{"formula": "hexagonal GaN", "case": "uniaxial [11-20] strain of +1.2%", "xc": "r²SCAN", "unit-cell parameter a [Å]": 3.189, "c-axis length [Å]": 5.184, "crystal density [g cm⁻³]": 6.044, "mean nearest-neighbour distance [Å]": 1.951, "shortest center-to-vertex distance in the Ga coordination polyhedron [Å]": 1.951, "maximum distance from Ga to its first-shell neighbors [Å]": 1.957, "experimental value": "unstrained GaN (hexagonal, P63mc): density 6.1 g/cm³ (293 K); unstrained GaN (wurtzite, P63mc): a = 3.189, c = 5.186 Å (quoted experimental value)"}
{"formula": "Ag4TiTe4", "sg": "I-42m", "case": "evaluated at temperature T = 300 K", "xc": "r2SCAN+rVV10", "third- to second-order force ratio F3/F2 in percent at classical thermal displacements": 25, "percent 4-phonon contribution to τ⁻¹ of heat-carrying phonons": 37, "coherence contribution to lattice thermal conductivity in percent": 14}
{"formula": "Y5Ir4In", "sg": "P4/mmm", "xc": "PET-OMAD-S (machine-learned potential)", "lowest zone-centre optic mode frequency (negative when imaginary) [cm-1]": 38.82}
{"formula": "PdSb2F12", "sg": "P-1", "case": "n-type carriers", "xc": "r2SCAN + SOC", "remark": "The undoped crystal's own electrons and holes change the coefficient by 10 μV/K or more up to 10¹⁸ per cm³ at 600 K and up to 10¹⁹ at 900 K, and the second set's often at heavier doping and lower temperature too. Those values hang on the gap, and on giving electrons and holes the same relaxation time. r2SCAN usually makes a gap too narrow. HSE06 gives these bands a gap of 2.87 eV; The electrons are so heavy that they may hop rather than move in bands, which the calculation assumes", "Seebeck coefficient at 600 K and a carrier concentration of 1e+18 cm⁻³ [μV/K]": -676, "Seebeck coefficient at 600 K and a carrier concentration of 1e+19 cm⁻³ [μV/K]": -586, "Seebeck coefficient at 600 K and a carrier concentration of 1e+20 cm⁻³ [μV/K]": -389, "Seebeck coefficient at 600 K and a carrier concentration of 1e+21 cm⁻³ [μV/K]": -184}
{"formula": "Sr4GeN4", "sg": "P21/c", "case": "evaluated at temperature T = 600 K", "xc": "r²SCAN", "median mean free path of heat carriers [nm]": 13, "thermal-conductivity-weighted median phonon group velocity [km s⁻¹]": 2.7, "median lifetime of heat-carrying phonons [ps]": 3.6}
{"formula": "Ti2AgAu", "sg": "Pmma", "xc": "r²SCAN", "DOS at the Fermi level [per eV per atom]": 0.52}
{"formula": "TaPd", "sg": "R-3m", "xc": "SevenNet-0 (machine-learned potential)", "K0 [GPa]": 213}
{"formula": "Sr4CuGa3", "sg": "Pmm2", "case": "(001) facet", "xc": "r²SCAN", "remark": "on the second side of (001), with the saddle 0.67 eV below the gas", "r2SCAN E_act for surface dissociation of H2O (gas-phase initial state) [eV]": 0.00}
{"formula": "P3121 GaPO4(0001) on a P63/mmc MoSe2(0001) substrate", "xc": "r2SCAN+rVV10 with HSE06 band edges", "VBO (GaPO4 − MoSe2) [eV]": -2.89, "CBO (GaPO4 − MoSe2) [eV]": 2.42}
{"formula": "Ca2PtPd", "sg": "Fm-3m", "xc": "PBEsol", "electronic density of states near the Fermi level (within about 0.2 eV) [states/eV per atom]": 0.245, "average Fermi velocity [10⁵ m/s]": 5.363}
{"formula": "marcasite-type FeSe2", "xc": "r²SCAN", "computed direct gap Eg^dir [eV]": 1.31}
{"formula": "CaHN", "sg": "I4mm", "case": "at the lattice parameters of SrHN", "xc": "r²SCAN", "remark": "without LO-TO splitting", "ω_max(Γ) [cm-1]": 3296}
{"formula": "Zr2GeSiTe2", "sg": "P-4m2", "xc": "r2SCAN+rVV10", "real permittivity ε′ at 633 nm": 11, "imaginary part of the dielectric function at 633 nm": 9.9}
{"formula": "La3Ru3Al", "sg": "Cmcm", "case": "99Ru Mössbauer spectrum", "xc": "r²SCAN", "mean IS (vs. metallic Ru) [mm/s]": 0.02}
{"formula": "SrNi4Zn8", "sg": "I4/mmm", "xc": "r²SCAN", "λ_dip (reflectance) [nm]": 660, "reflectance at the dip minimum [%]": 55}
{"formula": "TiOS", "sg": "P213", "xc": "HSE06", "computed VBM–CBM gap [eV]": 2.40}
{"formula": "Pd7CuAg4", "sg": "P-3m1", "xc": "r²SCAN", "average partial charge on palladium by Bader partitioning [e]": -0.10, "average partial charge on copper by Bader partitioning [e]": 0.25, "average partial charge on silver by Bader partitioning [e]": 0.12}
{"formula": "BiS", "sg": "P-3m1", "xc": "r2SCAN+rVV10", "shear modulus G [GPa]": 18.2, "modulus of elasticity in tension [GPa]": 46.7, "Poisson's ratio σ": 0.28, "crystal density [g cm⁻³]": 7.25, "bulk modulus (K) [GPa]": 30.0, "universal anisotropic index": 2.3, "experimental value": "BiS (phase not stated): density 7.7 g/cm³"}
{"formula": "K3H2Br", "sg": "P-3m1", "xc": "PBEsol", "G_VRH [GPa]": 9.01, "VRH-averaged elastic modulus E [GPa]": 22.24, "c11 [GPa]": 24.30, "c12 [GPa]": 8.71, "c13 [GPa]": 8.80}
{"formula": "cubic BaSnO3", "sg": "Pm-3m", "case": "Ba vacancy", "xc": "r2SCAN with HSE06 band edges", "transition level ε(2-/-) measured from the VBM [eV]": 0.77, "transition level ε(2-/-) measured down from the CBM [eV]": 1.74}
{"formula": "Y3NbO7", "sg": "C2221", "xc": "r²SCAN", "Vzz at the Nb nucleus [×10²¹ V/m²]": 11.8, "asymmetry parameter η of the Nb EFG tensor": 0.06, "size of the Nb NMR quadrupolar coupling CQ [MHz]": 90.9, "max. NQR freq. (Nb) [MHz]": 15.1}
{"formula": "ZnSn2O5", "sg": "Cmcm", "case": "(100) facet, ZnSn2O5-terminated, with ZnSn2O5 beneath, from the bulk band edges", "xc": "HSE06", "CBM depth below vacuum [eV]": 4.33}
{"formula": "InAl3As2P2", "sg": "P3m1", "xc": "LDA", "lowest zone-centre optic mode frequency (negative when imaginary) [cm-1]": 51.36}
{"formula": "Ba5Au4Zn", "sg": "P4/mmm", "xc": "r²SCAN", "Ba 5d projected DOS at the Fermi level (states/eV per Ba atom)": 1.06, "Au 5d projected DOS at the Fermi level (states/eV per Au atom)": 0.054, "Zn 3d projected DOS at the Fermi level (states/eV per Zn atom)": 0.007}